DFT results

* rhombohedral Li₂HCl in R-3m: r2SCAN volume 13 Å^3/atom
* CdTe with P impurities at 10^17 cm⁻³, grown at 700 °C under conditions corresponding to 0.1 on a scale from anion-poor (0) to anion-rich (1): VASP (PBEsol) log₁₀(p/cm⁻³) 16.96, acceptor transition level relative to the VBM 0.0498 eV, decimal logarithm of the compensation charge density in cm⁻³ 15.34, chemical-potential supersaturation -0.565 eV
* tetragonal MoTiC in I4₁md: r2SCAN minimum optical phonon frequency ω_min at the Γ point (imaginary modes negative) 174.0 1/cm
* rock salt CaS in Fm-3m, (001)-plane biaxial strain: +0.75%: PBEsol ν_VRH 0.217, polycrystalline longitudinal sound velocity 6.537 km s⁻¹, polycrystalline shear wave velocity 3.932 km s⁻¹, θD from elastic constants 457.9 K
* beta-Si3N4 in P63/m, started as P63: PBE computed energy band gap 4.3 eV [experiment: Si3N4 (amorphous): band gap 5.0 eV (298 K)]
* trigonal Ir₂Fe₃ in P-3m1: r2SCAN theoretical density 13.92 g/cm³, energy relative to competing phases 139 meV atom⁻¹, cohesive energy per atom 5.70 eV per atom, total density of states (TDOS) at EF 0.95 per eV per atom
* rhombohedral ZrCaN₂ in R-3m: PET-OMAD, quasi-harmonic to first order (on a structure that the potential relaxed and DFT didn't) direction-averaged linear CTE at 300 K (MLIP) 8.7 ppm/K, MLIP-predicted mean CLTE, 300 K to 1000 K 10.0 ppm/K, MLIP-predicted mode-averaged Gruneisen parameter at T = 300 K 1.68, a-axis CTE at 300 K (MLIP) 11.2 ppm/K, linear thermal expansion coefficient along the b axis at 300 K from a machine-learned potential 11.2 ppm/K, coefficient of linear thermal expansion parallel to c at 300 K (machine learning force field) 3.9 ppm/K
* orthorhombic RbP₄N₇ in Pnma: r2SCAN theoretical density 3.56 g/cm³, energy relative to competing phases -30 meV atom⁻¹, cohesive energy per atom 4.63 eV per atom
* trigonal TaHg₆Te₄F₉ in P3m1: r2SCAN computed Kane energy at the minimum direct band gap 0.62 eV
* w-BN in P6₃mc, external pressure of 10 GPa: PBEsol volume 6 Å^3/atom [experiment: BN (F-43m) at ambient pressure: volume 5.91 Å³/atom (diffraction)]
* O3-RhNaO₂: r2SCAN formation enthalpy -1.4 eV per atom
* tetragonal HgO in I4/mmm: rev-vdW-DF2 volume 15 Å^3/atom [experiment: HgO (Imm2): volume 16.13 Å³/atom (diffraction)]
* orthorhombic NiHo₂BaO₅ in Immm, transition: Néel: r2SCAN linear response mean-field Néel temperature T_N from linear-response theory 281 K, θCW (linear response) -265 K, magnon bandwidth from linear-response theory 80 meV, magnon velocity from linear response 45.4 km s⁻¹
* NiAs-type CuSn, external pressure of 4 GPa: PBEsol resistivity–mean free path product in the basal plane 8.306 10⁻¹⁶ Ω m², ρ0 × λ (∥ c) 10.11 10⁻¹⁶ Ω m²
* rock salt ScN, C_N, 1 of 16 replaced: PBE computed HOMO-LUMO gap 0.000 eV
* tetragonal FeK₃O₄ in I-42m: PBE volume 19 Å^3/atom [experiment: FeK3O4 (Pnma): volume 17.15 Å³/atom (diffraction)]
* CaGeN2 in R-3m: PBEsol minimum optical phonon frequency ω_min at the Γ point (imaginary modes negative) 125.7 1/cm, mean high-frequency relative permittivity 5.330, n_avg (long-wavelength limit, mean over directions) 2.309
* BaCu2Cd(CN)6 in P1: r2SCAN volume 20 Å^3/atom
* tetragonal PtNa₄H₄ in I4/m: r2SCAN+rVV10 minimum plasma frequency over polarization directions 3.30 eV, solar absorptance of a flat surface 50 %, localised surface plasmon Q factor (−ε1/ε2) for 633 nm light 0.50, reflectivity at 633 nm 43 %, daylight transmittance at a film thickness of 10 nm 67 %, reflectance difference between polarizations at 633 nm 51 points
* triclinic NiMgF₅ in P-1, double counting: following, kelvin: 600: PBEsol+DMFT at 600 K, paramagnetic DMFT gap in the paramagnetic phase 4.7 eV, maximum persistent local magnetic moment along one axis in the paramagnetic state (DMFT) 2.8 Bohr magnetons, maximum instantaneous local moment along a single axis (DMFT) 2.86 Bohr magnetons
* tetragonal TiHfSr₂O₆ in I4/m: r2SCANh volume 13 Å^3/atom
* monoclinic SbOBr in P2₁: r2SCAN+D4 volume 22 Å^3/atom
* hexagonal Al₃BeMg₃Si₂ in P-62m: r2SCAN r2SCAN electron-phonon resistivity at 300 K in the lowest-resistivity direction 17.16 μΩ-cm, maximum-to-minimum directional resistivity ratio from the r²SCAN functional 1.04, r2SCAN electron-phonon resistivity at 77 K in the Ziman approximation 1.63 μΩ-cm, phonon-limited temperature coefficient of resistivity α (300 K) 0.41 % per K, Drude momentum relaxation time at T = 300 K calculated with r²SCAN 15.3 fs, r2SCAN plasma frequency 4.26 eV
* Ga-I: r2SCAN minimum optical phonon frequency ω_min at the Γ point (imaginary modes negative) 73.30 1/cm